Computed values

## BaSrCa2Zn (space group P4/mmm)
DFT-r2SCAN results
unscreened intraband plasma energy: 2.51 eV
lowest of the three principal unscreened plasma energies: 2.43 eV
energy of the lowest plasmon mode: 3.93 eV
width of the transparent window on the high-energy side of the plasmon: 0.00 eV
−Re(ε)/Im(ε) at a wavelength of 633 nm: 0.77
fraction of incident sunlight absorbed by an opaque specimen: 39 %

## Y2IrTe (space group R3m)
r2SCAN+rVV10 results
unscreened intraband plasma energy: 3.27 eV
lowest of the three principal unscreened plasma energies: 3.08 eV
energy of the lowest plasmon mode: 0.71 eV
interband threshold energy Eib: 0.75 eV
width of the transparent window on the high-energy side of the plasmon: 0.04 eV
fraction of incident sunlight absorbed by an opaque specimen: 59 %

## InNb4S8 (space group P63/mmc)
DFT-r2SCAN results
unscreened intraband plasma energy: 2.06 eV
lowest of the three principal unscreened plasma energies: 1.95 eV
energy of the lowest plasmon mode: 20.45 eV
fraction of incident sunlight absorbed by an opaque specimen: 68 %
daylight transmission at 10 nm thickness: 45 %
hyperbolic window width: 0.00 eV

## Mg3PtBi (space group P2_1/m)
DFT-r2SCAN results
unscreened intraband plasma energy: 3.68 eV
lowest of the three principal unscreened plasma energies: 2.13 eV
energy of the lowest plasmon mode: 12.16 eV
fraction of incident sunlight absorbed by an opaque specimen: 46 %
daylight transmission at 10 nm thickness: 18 %
hyperbolic window width: 0.19 eV

## PdTe2 (space group C2/m)
r2SCAN+rVV10 results
unscreened intraband plasma energy: 3.86 eV
lowest of the three principal unscreened plasma energies: 3.18 eV
−Re(ε)/Im(ε) at a wavelength of 633 nm: 0.46
fraction of incident sunlight absorbed by an opaque specimen: 35 %
daylight transmission at 10 nm thickness: 24 %
avg. Im ε_inter for λ from 800 to 2500 nm: 45
expt.: PdTe2 (P-3m1): plasma energy 4.5 eV (in the basal plane, 10 K, infrared reflectivity)

## Ta8B11 (space group Imm2)
DFT-r2SCAN results
unscreened intraband plasma energy: 4.17 eV
lowest of the three principal unscreened plasma energies: 3.84 eV
fraction of incident sunlight absorbed by an opaque specimen: 43 %
daylight transmission at 10 nm thickness: 21 %
avg. Im ε_inter for λ from 800 to 2500 nm: 37

## Ti3C2Sb (space group P63/mmc)
DFT-r2SCAN results
unscreened intraband plasma energy: 4.62 eV
lowest of the three principal unscreened plasma energies: 2.76 eV
energy of the lowest plasmon mode: 19.68 eV
−Re(ε)/Im(ε) at a wavelength of 633 nm: 0.32
fraction of incident sunlight absorbed by an opaque specimen: 42 %
daylight transmission at 10 nm thickness: 36 %

## Sc2GeTe (space group R-3m)
DFT-r2SCAN results
unscreened intraband plasma energy: 2.17 eV
lowest of the three principal unscreened plasma energies: 2.09 eV
energy of the lowest plasmon mode: 16.34 eV
fraction of incident sunlight absorbed by an opaque specimen: 56 %
daylight transmission at 10 nm thickness: 35 %
hyperbolic window width: 0.00 eV

## SrIrPtGa2 (space group P4/nmm)
DFT-r2SCAN results
unscreened intraband plasma energy: 4.30 eV
lowest of the three principal unscreened plasma energies: 3.43 eV
energy of the lowest plasmon mode: 13.05 eV
−Re(ε)/Im(ε) at a wavelength of 633 nm: 0.39
fraction of incident sunlight absorbed by an opaque specimen: 37 %
daylight transmission at 10 nm thickness: 30 %

## Ca4Au3Sn (space group Pmm2)
DFT-r2SCAN results
unscreened intraband plasma energy: 3.61 eV
lowest of the three principal unscreened plasma energies: 2.46 eV
energy of the lowest plasmon mode: 7.36 eV
−Re(ε)/Im(ε) at a wavelength of 633 nm: 0.25
fraction of incident sunlight absorbed by an opaque specimen: 42 %
daylight transmission at 10 nm thickness: 40 %

## Y8CTe3S3 (space group R-3m)
r2SCAN+rVV10 results
unscreened intraband plasma energy: 2.56 eV
lowest of the three principal unscreened plasma energies: 1.34 eV
energy of the lowest plasmon mode: 16.28 eV
fraction of incident sunlight absorbed by an opaque specimen: 55 %
daylight transmission at 10 nm thickness: 46 %
hyperbolic window width: 0.00 eV

## CaMgPtIn (space group Amm2)
DFT-r2SCAN results
unscreened intraband plasma energy: 4.02 eV
lowest of the three principal unscreened plasma energies: 3.20 eV
energy of the lowest plasmon mode: 11.20 eV
−Re(ε)/Im(ε) at a wavelength of 633 nm: 0.46
fraction of incident sunlight absorbed by an opaque specimen: 37 %
daylight transmission at 10 nm thickness: 36 %